Laboratory data

Q: What conventional cell volume has been measured for KPH3O4F (P21/c, 40 atoms per cell, 250 K, diffraction)?
A: 476.5 Å³.

Q: What conventional cell volume has been measured for K3(BO2)3 (R-3c, hexagonal axes, 72 atoms per cell)?
A: 1038 Å³.

Task: give the experimental result for NiS2 (vaesite, pyrite type, Pa-3, Z = 4).
Answer: conventional cell volume 183.2 Å³

Q: What conventional cell volume has been measured for CaRuO3 (Cmcm, Z = 4, 300 K, powder X-ray diffraction)?
A: 223.3 Å³.